When Na2Zn(PO4)(OH) (#14) is calculated with r2SCAN meta-GGA, the shear modulus is 24.9 GPa, the Young's modulus is 65.2 GPa, the Poisson ratio is 0.31, the density is 3.16 g/cm³, the hydrostatic bulk modulus is 56.3 GPa and the universal anisotropy index is 0.23.
We ran r²SCAN+rVV10 on C12H10N2O (#7) and found that its energy above hull is 187 meV/atom, its cohesive energy is 5.22 eV/atom and its density is 1.43 g/cm³.
We ran r2SCAN meta-GGA on MAB phase Mo2AlB2 and found that its unscreened plasma energy of free electrons is 4.95 eV, its least unscreened plasma energy over polarisations is 2.85 eV, its lowest plasmon is 23.15 eV, its sunlight absorbed by an opaque piece is 48 %, its daylight through a 10 nm film is 26 % and its width of hyperbolic range is 0.45 eV.
When RbBeCl3 (Cmc21) (+2.4% uniaxial strain along [001]) is calculated with r2SCAN meta-GGA, the static dielectric constant is 5.
When SrN6 (#11) (+0.5% uniaxial strain along [100]) is calculated with HSE06+BSE, the binding energy of the lowest direct exciton is 2.508 eV, the reflectance at 589 nm is 8.453 % and the refractive index at 589 nm is 1.820.
When LaVF5 (#15) is calculated with r²SCAN+U, the mean spins with what they induce (V) is 3 μB.
We ran r²SCAN+rVV10 on a-Si0.62Ca0.29Zr0.09Ox (remark: a learned potential made the glass) and found that its mean Born charge (Ca) is 2.37 e, its mean Born charge (O) is -1.78 e, its mean Born charge (Si) is 3.17 e and its mean Born charge (Zr) is 4.46 e.
We ran r²SCAN+rVV10 on La6Sn2AsSe3 (#12) and found that its plasma frequency is 2.48 eV, its rms Fermi velocity is 5.26 ×10⁵ m/s, its resistivity times mean free path is 43.2 ×10⁻¹⁶ Ω m², its lowest plasma frequency is 2.23 eV, its highest plasma frequency is 2.65 eV and its resistivity times mean free path along best axis is 36.9 ×10⁻¹⁶ Ω m².
When Ti2NiPtCu2Al2 (#115) is calculated with r2SCAN meta-GGA, the bulk modulus is 172 GPa.
We ran r²SCAN+D3(BJ) on C4H10Se (#1) (+1% biaxial strain in the (010) plane) (remark: doubtful) and found that its lattice constant b is 5.273 Å and its lattice constant c is 10.68 Å.
When Ba4SiP4 (#218) is calculated with HSE06 hybrid DFT, the energy given off in reacting with ice is 1.46 eV per molecule.
We ran r²SCAN+rVV10 on CrPTeS3 (#12) and found that its volume is 23 Å³/atom.
We ran r²SCAN+U on LiFeP2O7 (#4) and found that its largest spin moment within a sphere is 4.05 μB, its mean spin splitting in the top 1 eV of filled states is 0.017 eV, its mean spin splitting in the bottom 1 eV of empty states is 0.002 eV and its best other order less best altermagnet is 3.4 meV per magnetic atom. Measurements on it find an ordered moment of 4.6 μB (for Fe, at 1.5 K).
We ran HSE06 + SOC on conduction electrons in MoO3 (#7) and found that its Seebeck coefficient at 600 K (doping 1e+18 per cm³) is -731 μV/K, its Seebeck coefficient at 600 K (doping 1e+19 per cm³) is -532 μV/K, its Seebeck coefficient at 600 K (doping 1e+20 per cm³) is -336 μV/K and its Seebeck coefficient at 600 K (doping 1e+21 per cm³) is -156 μV/K.
We ran r2SCAN meta-GGA on LaY2Ga6 (#191) and found that its formation energy is -0.8 eV/atom.
When TlPb2Cl5 (#14) is calculated with r2SCAN meta-GGA, the r2SCAN gap without the coupling is 3.71 eV.